Computed values

G-phase Nb₆Co₁₆Ge₇ by r2SCAN → E_hull 111 meV/atom, energy of cohesion 5.09 eV atom⁻¹, density of states at the Fermi level 0.44 per eV per atom, bare electronic specific heat coefficient γ 30.2 mJ/(mol K²), mass per unit volume 9.09 g/cm³
Sc₃Ir₂Cu intermetallic in Cmmm by r2SCAN → E_hull 14 meV/atom, energy of cohesion 5.89 eV atom⁻¹, density of states at the Fermi level 0.51 per eV per atom, bare electronic specific heat coefficient γ 7.20 mJ/(mol K²), mass per unit volume 9.66 g/cm³, energy of formation including the spin-orbit interaction -0.843 eV atom⁻¹
Mg₆NiAu₅ intermetallic in Cmmm by r2SCAN → E_hull 31 meV/atom, energy of cohesion 3.18 eV atom⁻¹, density of states at the Fermi level 0.30 per eV per atom, bare electronic specific heat coefficient γ 8.6 mJ/(mol K²), mass per unit volume 9.75 g/cm³, energy of formation including the spin-orbit interaction -0.522 eV atom⁻¹
yttrium niobium nitride (YNb₄N₆) in Cmcm by r2SCAN → E_hull 36 meV/atom, energy of cohesion 6.70 eV atom⁻¹, density of states at the Fermi level 0.20 per eV per atom, bare electronic specific heat coefficient γ 5.2 mJ/(mol K²), mass per unit volume 7.24 g/cm³
ScZrTi intermetallic in P-3m1 by r2SCAN → E_hull 83 meV/atom, energy of cohesion 4.72 eV atom⁻¹, density of states at the Fermi level 0.82 per eV per atom, bare electronic specific heat coefficient γ 5.76 mJ/(mol K²), mass per unit volume 4.68 g/cm³
lanthanum zirconium sulfide (La₅Zr₂S₁₂) in C2/m by r²SCAN+rVV10 → E_hull 128 meV/atom, energy of cohesion 5.87 eV atom⁻¹, density of states at the Fermi level 0.66 per eV per atom, bare electronic specific heat coefficient γ 29.8 mJ/(mol K²), mass per unit volume 4.18 g/cm³
VWP2 in Pmc21 by r2SCAN → E_hull 52 meV/atom, energy of cohesion 5.51 eV atom⁻¹, density of states at the Fermi level 0.49 per eV per atom, bare electronic specific heat coefficient γ 4.60 mJ/(mol K²), mass per unit volume 8.81 g/cm³, energy of formation including the spin-orbit interaction -0.644 eV atom⁻¹
erbium chromium boride (ErCrB₄) in Pbam by r2SCAN → E_hull 0.0 meV/atom, density of states at the Fermi level 0.04 per eV per atom, bare electronic specific heat coefficient γ 0.48 mJ/(mol K²), mass per unit volume 7.54 g/cm³, net magnetic moment excluding 4f moments 0.00 μB per formula unit
RhPdIn₂ intermetallic in P4/mmm by r2SCAN → E_hull 17 meV/atom, energy of cohesion 4.11 eV atom⁻¹, density of states at the Fermi level 0.49 per eV per atom, bare electronic specific heat coefficient γ 4.60 mJ/(mol K²), mass per unit volume 10.75 g/cm³
Rh3IrGa4 in P4/mmm by r2SCAN → E_hull 0.0 meV/atom, energy of cohesion 5.01 eV atom⁻¹, density of states at the Fermi level 0.37 per eV per atom, bare electronic specific heat coefficient γ 7.04 mJ/(mol K²), mass per unit volume 11.89 g/cm³, energy of formation including the spin-orbit interaction -0.648 eV atom⁻¹
Mg₈NiPt₂ intermetallic in C2/m by r2SCAN → E_hull 59 meV/atom, energy of cohesion 3.12 eV atom⁻¹, density of states at the Fermi level 0.36 per eV per atom, bare electronic specific heat coefficient γ 9.2 mJ/(mol K²), mass per unit volume 5.37 g/cm³, energy of formation including the spin-orbit interaction -0.410 eV atom⁻¹
PdPt₆Sn intermetallic in P4/mmm by r2SCAN → E_hull 35 meV/atom, energy of cohesion 5.37 eV atom⁻¹, density of states at the Fermi level 1.03 per eV per atom, bare electronic specific heat coefficient γ 19.36 mJ/(mol K²), mass per unit volume 18.44 g/cm³, energy of formation including the spin-orbit interaction -0.170 eV atom⁻¹
ScMgIrPt in P4mm by r2SCAN → E_hull 31 meV/atom, energy of cohesion 5.62 eV atom⁻¹, density of states at the Fermi level 0.20 per eV per atom, bare electronic specific heat coefficient γ 1.92 mJ/(mol K²), mass per unit volume 11.81 g/cm³, energy of formation including the spin-orbit interaction -0.959 eV atom⁻¹
sodium gold oxide (NaAu₂O₄) in I4₁/a by r2SCAN → E_hull 45 meV/atom, energy of cohesion 3.28 eV atom⁻¹, density of states at the Fermi level 0.34 per eV per atom, bare electronic specific heat coefficient γ 5.67 mJ/(mol K²), mass per unit volume 8.35 g/cm³, energy of formation including the spin-orbit interaction -0.559 eV atom⁻¹
LaZr₈ intermetallic in I4/mmm by r2SCAN → E_hull 124 meV/atom, energy of cohesion 5.37 eV atom⁻¹, density of states at the Fermi level 1.42 per eV per atom, bare electronic specific heat coefficient γ 30.24 mJ/(mol K²), mass per unit volume 6.59 g/cm³
Ca₄Pt₃Cu intermetallic in Pmm2 by r2SCAN → E_hull 39 meV/atom, energy of cohesion 4.45 eV atom⁻¹, density of states at the Fermi level 0.27 per eV per atom, bare electronic specific heat coefficient γ 5.04 mJ/(mol K²), mass per unit volume 7.32 g/cm³, energy of formation including the spin-orbit interaction -0.748 eV atom⁻¹
La₂Zn₁₇ intermetallic in R-3m by r2SCAN → E_hull 0.0 meV/atom, energy of cohesion 2.03 eV atom⁻¹, density of states at the Fermi level 0.21 per eV per atom, bare electronic specific heat coefficient γ 9.5 mJ/(mol K²), mass per unit volume 7.46 g/cm³
calcium aluminum arsenide (CaAlAs) in Cmcm by r2SCAN → E_hull 82 meV/atom, energy of cohesion 3.75 eV atom⁻¹, density of states at the Fermi level 0.06 per eV per atom, bare electronic specific heat coefficient γ 0.39 mJ/(mol K²), mass per unit volume 3.25 g/cm³
palladium platinum silicide (Pd₅Pt₄Si₄) in I4/m by r2SCAN → E_hull 95 meV/atom, energy of cohesion 5.38 eV atom⁻¹, density of states at the Fermi level 0.23 per eV per atom, bare electronic specific heat coefficient γ 7.0 mJ/(mol K²), mass per unit volume 12.6 g/cm³, energy of formation including the spin-orbit interaction -0.595 eV atom⁻¹
CuZn₆Ga intermetallic in P4/mmm by r2SCAN → E_hull 74 meV/atom, energy of cohesion 1.92 eV atom⁻¹, density of states at the Fermi level 0.28 per eV per atom, bare electronic specific heat coefficient γ 5.36 mJ/(mol K²), mass per unit volume 7.71 g/cm³
La₁₂ZrCo₇ intermetallic in R-3 by r2SCAN → E_hull 117 meV/atom, energy of cohesion 4.27 eV atom⁻¹, density of states at the Fermi level 0.99 per eV per atom, bare electronic specific heat coefficient γ 46.6 mJ/(mol K²), mass per unit volume 6.45 g/cm³
YAgCuTe3 in P21/m by r²SCAN+rVV10 → E_hull 101 meV/atom, energy of cohesion 3.84 eV atom⁻¹, density of states at the Fermi level 0.47 per eV per atom, bare electronic specific heat coefficient γ 6.60 mJ/(mol K²), mass per unit volume 6.79 g/cm³, energy of formation including the spin-orbit interaction -0.644 eV atom⁻¹
Pd₄SbP in Cmc2₁ by r2SCAN → E_hull 13 meV/atom, energy of cohesion 4.19 eV atom⁻¹, density of states at the Fermi level 0.31 per eV per atom, bare electronic specific heat coefficient γ 4.38 mJ/(mol K²), mass per unit volume 9.83 g/cm³, energy of formation including the spin-orbit interaction -0.463 eV atom⁻¹
indium molybdenum selenide (InMo₃Se₃) in P6₃/m by r²SCAN+rVV10 → E_hull 6 meV/atom, energy of cohesion 4.61 eV atom⁻¹, density of states at the Fermi level 0.015 per eV per atom, bare electronic specific heat coefficient γ 0.28 mJ/(mol K²), mass per unit volume 6.92 g/cm³; vs experimental value: Sommerfeld coefficient 0.91 mJ/(mol K²) for In2Mo6Se6 (with about 5% of the In missing, from 1.3 to 10 K, by relaxation calorimetry, on a single crystal)
ScCd₇ intermetallic in Cmcm by r2SCAN → E_hull 0.0 meV/atom, energy of cohesion 1.57 eV atom⁻¹, density of states at the Fermi level 0.42 per eV per atom, bare electronic specific heat coefficient γ 7.84 mJ/(mol K²), mass per unit volume 8.06 g/cm³
NbMo2Se2S4 in R3m by r²SCAN+rVV10 → E_hull 53 meV/atom, energy of cohesion 5.00 eV atom⁻¹, density of states at the Fermi level 0.04 per eV per atom, bare electronic specific heat coefficient γ 0.90 mJ/(mol K²), mass per unit volume 5.44 g/cm³
yttrium palladium boride (Y₂Pd₁₄B₅) in I4₁/amd by r2SCAN → E_hull 51 meV/atom, energy of cohesion 5.07 eV atom⁻¹, density of states at the Fermi level 0.33 per eV per atom, bare electronic specific heat coefficient γ 16.2 mJ/(mol K²), mass per unit volume 9.89 g/cm³
CaAu2In4 in Cmmm by r2SCAN → E_hull 119 meV/atom, energy of cohesion 3.03 eV atom⁻¹, density of states at the Fermi level 0.29 per eV per atom, bare electronic specific heat coefficient γ 4.83 mJ/(mol K²), mass per unit volume 8.77 g/cm³, energy of formation including the spin-orbit interaction -0.385 eV atom⁻¹
barium europium fluoride (Ba₃EuF₁₀) in P-1 by r2SCAN → E_hull 12 meV/atom, energy of cohesion 5.06 eV atom⁻¹, density of states at the Fermi level 0.35 per eV per atom, bare electronic specific heat coefficient γ 11.6 mJ/(mol K²), mass per unit volume 5.39 g/cm³
BaRuSn₄ intermetallic in I4/mcm by r2SCAN → E_hull 101 meV/atom, energy of cohesion 3.89 eV atom⁻¹, density of states at the Fermi level 0.24 per eV per atom, bare electronic specific heat coefficient γ 3.30 mJ/(mol K²), mass per unit volume 6.89 g/cm³, energy of formation including the spin-orbit interaction -0.326 eV atom⁻¹
calcium zirconium nitride (CaZr₂N₃) in Immm by r2SCAN → E_hull 220 meV/atom, energy of cohesion 6.25 eV atom⁻¹, density of states at the Fermi level 0.47 per eV per atom, bare electronic specific heat coefficient γ 6.60 mJ/(mol K²), mass per unit volume 5.06 g/cm³
TaNb₅ intermetallic in Cmmm by r2SCAN → E_hull 2 meV/atom, energy of cohesion 6.69 eV atom⁻¹, density of states at the Fermi level 1.39 per eV per atom, bare electronic specific heat coefficient γ 19.62 mJ/(mol K²), mass per unit volume 9.91 g/cm³, energy of formation including the spin-orbit interaction -0.001 eV atom⁻¹